HSE06 hybrid DFT predicts that CaSrSc<sub>4</sub>O<sub>8</sub> in P-31m has a calculated bandgap energy of 4.9 eV.
HSE06 hybrid DFT gives CaSnSeO<sub>6</sub> in P312 a C<sub>13</sub> of 51.38 GPa, a C<sub>33</sub> of 125.4 GPa, a C<sub>44</sub> of 43.03 GPa, a ν<sub>H</sub> of 0.283, a longitudinal acoustic velocity (polycrystalline average) of 6.227 km/s and an isotropic aggregate V<sub>S</sub> of 3.427 km/s.
SevenNet-l3i5 (machine-learned potential) predicts that rhombohedral Sb ((11-20) plane strained biaxially by +1%, remaining dimensions unchanged) has a strain energy per atom of 1.688 meV atom⁻¹ and a half-trace of the in-plane stress tensor (compression negative) of 0.821 GPa.
TASK gives the NaLaSe<sub>2</sub> (11-20) surface in R-3m (13.0 Å thick layer) an E<sub>vac</sub> − E<sub>CBM</sub> of 1.5 eV.
r2SCAN meta-GGA predicts that AgGa4Al7 in P-3m1 (remark: metallic, and in good metals electrons carry most of the heat) has a Pugh ratio (K/G) of 3.92, a speed of sound (longitudinal) of 4.76 km/s, a transverse acoustic velocity of 2.08 km/s, an average elastic wave velocity v<sub>m</sub> of 2.35 km/s, a Debye temperature of 275 K and an amorphous limit of the lattice thermal conductivity of 0.77 W/(m·K).
r2SCAN+rVV10 predicts that Rb<sub>4</sub>BiNp<sub>3</sub>Te<sub>8</sub> in R-3m has a total magnetic moment per atom of 0.2 μB/atom.
HSE06 hybrid DFT predicts that olivine-type Cd<sub>2</sub>GeO<sub>4</sub> has a calculated min. direct gap of 2.81 eV and a calculated fundamental gap including spin–orbit effects of 2.81 eV. When Cd2GeO4 (Pnma) is measured, the band gap is 3.15 eV (powder, photoelectrolysis spectra).
r2SCAN+rVV10 predicts that K<sub>3</sub>OBr in P4/mbm has an effective mass of electrons of 0.40 mₑ.
PET-OMat-S (machine-learned potential) predicts that MgY<sub>2</sub>Co<sub>2</sub> in Immm (pressure: 1.5 GPa) has a lowest Γ-point phonon frequency excluding acoustic modes (imaginary reported as negative) of 124.3 1/cm.
r2SCAN+rVV10 predicts that CaMgZnAs<sub>2</sub> in P3m1 has a bulk modulus of 61 GPa.
r2SCAN meta-GGA gives La2Zn5Ga3 in Ibam an absorption cross section per particle volume (C<sub>abs</sub>/V) for a small sphere immersed in water, 400 to 700 nm of 14 μm²/μm³ and an absorption cross section per particle volume (C<sub>abs</sub>/V) for a small sphere immersed in water, 700 to 1350 nm of 6.1 μm²/μm³.
r2SCAN meta-GGA gives Ti<sub>2</sub>Ta<sub>4</sub>In<sub>3</sub>C<sub>3</sub> in C2/c an intraband plasma frequency of 3.40 eV, a square root of the mean-square Fermi velocity of 4.76 ×10⁵ m/s, an electrical resistivity times electron MFP of 22.3 ×10⁻¹⁶ Ω m², a minimum plasma frequency of 2.61 eV, an ω<sub>p</sub>,max of 3.75 eV and a ρλ product along the best axis of 19.1 ×10⁻¹⁶ Ω m².
r2SCAN+rVV10 with HSE06 band edges predicts that I4/mcm SrS2(001) on P-3m1 Rb2PtC2(10-10) has a VBO (SrS<sub>2</sub> − Rb<sub>2</sub>PtC<sub>2</sub>) of -1.63 eV and a CBO (SrS<sub>2</sub> − Rb<sub>2</sub>PtC<sub>2</sub>) of -0.74 eV.
r2SCAN meta-GGA gives HfTi3 in P63/mmc a partial DOS of Hf 5d states at E<sub>F</sub> per eV and Hf atom of 0.44 and a partial DOS of Ti 3d states at E<sub>F</sub> per eV and Ti atom of 0.90.
r2SCAN meta-GGA gives RuBe<sub>2</sub> in P6<sub>3</sub>/mmc an rms thermal displacement of Ru atoms parallel to c at 298 K of 0.056 Å, a root mean square atomic displacement (Ru, ⊥ c, 298 K) of 0.057 Å, an rms thermal displacement of Be atoms parallel to c at 298 K of 0.074 Å and a root mean square atomic displacement (Be, ⊥ c, 298 K) of 0.074 Å.
MACE-MPA-0 (machine-learned potential) predicts that HgCuSTe in R3m has a formation energy per atom of -0.1 eV per atom.
r2SCAN meta-GGA predicts that Mg2In3Ga2 in P-1 has a 450 nm reflectance of 78 %, a 550 nm reflectance of 78 %, a 633 nm reflectance of 77 % and a 650 nm reflectance of 77 %.
r2SCAN+rVV10 gives amorphous Si<sub>26.4</sub>Mg<sub>13.6</sub>O<sub>47.4</sub>N<sub>12.6</sub> (remark: a learned potential made the glass) a mass per unit volume of 2.781 g/cc, an E of 112.551 GPa, an average cation CN of 4.245, an average bond length d<sub>avg</sub> of 1.807 Å and a formation energy of -2.542 eV per atom.
r2SCAN+rVV10 predicts that La<sub>4</sub>N<sub>2</sub>Te<sub>3</sub> in C2/m (temp. 600 K) has an a-axis lattice thermal conductivity of a single 100 nm grain of 0.52 W/(m·K), an intragranular κ<sub>lat</sub> along the b axis (grain size 100 nm) of 1.5 W/(m·K) and a c-axis κ<sub>ph</sub> within one 100 nm crystallite of 0.64 W/(m·K).
r2SCAN meta-GGA gives the Y<sub>4</sub>GeS<sub>3</sub> (01-18) surface in R-3m an E<sub>surf</sub> of 0.7 J/m2.
DFT (PBEsol) predicts that BaTiH<sub>4</sub> in R-3m has a lowest Γ-point phonon frequency excluding acoustic modes (imaginary reported as negative) of 94.55 1/cm.
vdW-DF-cx gives Ta4FeP in P4/mcc a density of electronic states g(E) within roughly 0.4 eV on either side of the Fermi level of 0.826 states/eV per atom.
r2SCAN+rVV10 predicts that HgCdTe2 in Cm (at 300 K) has a median MFP of heat-carrying phonons of 6.8 nm, a thermal-conductivity-weighted median phonon group velocity of 1.2 km/s and a median relaxation time of heat-carrying phonons of 5.6 ps.
SevenNet-0 (machine-learned potential) gives YPd2Zn in Pmma a formation energy per atom of -0.7 eV per atom.
r2SCANh gives BaZr<sub>2</sub>Ti<sub>4</sub>O<sub>13</sub> in C2/m a formation energy per atom of -3.3 eV per atom.
r2SCAN meta-GGA predicts that the (001) surface of TaNiB2 in Pnma (ending in B over Ta) has an outward displacement of the outermost B atoms relative to the slab centre of -0.04 Å.
r2SCAN shifted to the HSE06 gap predicts that KRhVS<sub>3</sub> in P2<sub>1</sub>/m has a calculated excess of the optical onset over the energy gap of 0.07 eV, a photon energy hν at the 10 per micron onset of direct absorption of 1.46 eV and an ideal PCE at 0.5 μm absorber thickness (direct transitions only) of 27.7 %.
PET-OMat-S (machine-learned potential) gives NiNbAl<sub>2</sub> in P4/mmm a bulk modulus of 145 GPa.
HSE06 hybrid DFT gives In2Si2O7 in C2/m a calculated min. direct gap of 4.84 eV.
r2SCAN meta-GGA gives ErRhGe in Pnma a L* of 73, an a* value of -4, a colour coordinate b* of 2 and a C*<sub>ab</sub> of 5.
r2SCAN+rVV10 predicts that rhombohedral LaCuO<sub>2</sub>(01-12) covered by B2 ErMg(100) has a shortest film–substrate distance of 2.10 Å and an interface dipole potential step ΔV of 1.06 eV.
r2SCAN meta-GGA predicts that Ca<sub>5</sub>Ge<sub>2</sub>P<sub>6</sub> in Pbam has a C<sub>44</sub> of 19.5 GPa, a C<sub>55</sub> of 31.3 GPa and a C<sub>66</sub> of 34.0 GPa.